First-principles data

tetragonal In2ScYN4 (P4/mmm, #123) | DFT (PBEsol) (remark: doubtful: the gap is so narrow that the bands may be crossed or inverted) | calculated direct band gap 0.142 eV
rhombohedral ordered GaTe0.5Se0.5 (R3m, #160), freestanding sheet, 3 layers thick | DFT (PBE) (remark: doubtful) | surface electron affinity (EA) 3.9 eV
hexagonal FeBr3 (ferric bromide) (P6_3/mcm, #193) | r2SCAN+rVV10 | density 4.44 g/cc | cohesion energy 2.98 eV per atom; vs observed: FeBr3 (R-3): cohesive energy = 2.64 eV per atom (heats of formation); FeBr3 (phase not stated): density = 4.5 g/cm³ (298 K, hexagonal crystals)
orthorhombic Be2MgH6 (Ibam, #72), compare: mixture | DFT-LDA | volume V calculated within the local density approximation (LDA) 8.48 Å³ per atom | LDA formation energy -0.169 eV per atom
tetragonal Al2TaTi (I4/mmm, #139) | DFT (PBEsol) | bulk modulus K 144 GPa
monoclinic FeCuBaS3 (C2/m, #12) | r2SCAN meta-GGA | calculated E_g 1.1 eV
hexagonal HfRbS2 (P6_3/mmc, #194) | r2SCAN+rVV10, from the optical spectrum | Drude plasma frequency 3.89 eV
monoclinic ordered TiS1.5Se0.5 (Cm, #8), freestanding sheet, 2 layers thick | DFT-LDA | cleaving energy 0.3 J/m^2
monoclinic ZrHg3Se2Cl6 (P2_1/c, #14) | a calculation of effective masses (r2SCAN on HSE06+D3's structure, without spin-orbit coupling) | m_h* along the lightest direction 1.29 m_0 | hole effective mass in the heaviest direction 7.83 m_0 | splitting between the top two valence bands at the VBM 0.06 eV | minimum energy separation to the next conduction band for states near the CBM 0.00 eV | smallest energy separation to the next band among states near the valence band maximum 0.00 eV | abs(E_c↑ − E_c↓) 0.00 eV
monoclinic CoMnO5As (C2/c, #15) | r2SCAN+U | density 4.76 g/cc | formation energy with respect to competing phases 11 meV/atom
orthorhombic NaB2P2 (Pmm2, #25) | DFT (PBEsol) | volume per atom 17 Å³ per atom
cubic CaLiF3 (Pm-3m, #221) | HSE06 hybrid DFT | calculated smallest direct band-gap energy E_g,dir 9.15 eV
cubic LiZnP (lithium zinc phosphide) (F-43m, #216) | DFT (PBEsol) | formation energy -0.6 eV per atom
TaWN2 (P-6m2) | r2SCAN meta-GGA | calculated E_g 0.0 eV
tetragonal GeS2 (germanium(IV) sulfide) (P4_2/nmc, #137), freestanding sheet, 1 monolayer | PBE+D3(BJ) | cleaving energy 0.3 J/m^2
LaMg2H7 (P41212) | r2SCAN meta-GGA | density 3.29 g/cc | formation energy with respect to competing phases 11 meV/atom | cohesion energy 2.79 eV per atom; vs observed: density = 3.349 g/cm³
rhombohedral MgCN2 (magnesium cyanamide) (R-3m, #166), (0001) biaxial strain, ε = +1.2% | r2SCAN meta-GGA | volume per atom 11 Å³ per atom
rhombohedral Pd3Cs2H2 (R-3m, #166) | r2SCAN meta-GGA | volume per atom 24 Å³ per atom
orthorhombic InS (Pnnm) | optB86b-vdW | volume per atom 24 Å³ per atom; vs observed: volume = 23.29 Å³/atom (diffraction)
hexagonal AlAg4Tm (P6_3mc, #186) | r2SCAN meta-GGA | volume per atom 18 Å³ per atom
RbO3Cl (R3m) | DFT (PBEsol) | bulk modulus K 15 GPa
monoclinic Al2GaPAs2 (Cm, #8) | PET-OMAD-S (machine-learned potential) (remark: without LO-TO splitting) | highest phonon wavenumber at q = 0 (without LO–TO splitting) 410 cm-1
monoclinic Be2Rb2O3 (C2/c, #15) | HSE06 hybrid DFT | calculated smallest direct band-gap energy E_g,dir 4.62 eV
rhombohedral ZnSiN2 (zinc silicon nitride) (R-3m, #166) | DFT (PBEsol) | harmonic average of the effective mass of holes over crystal directions 0.666 m_0 | VRH shear modulus G 126.8 GPa | E_VRH 326.0 GPa | c11 547.8 GPa | c12 133.6 GPa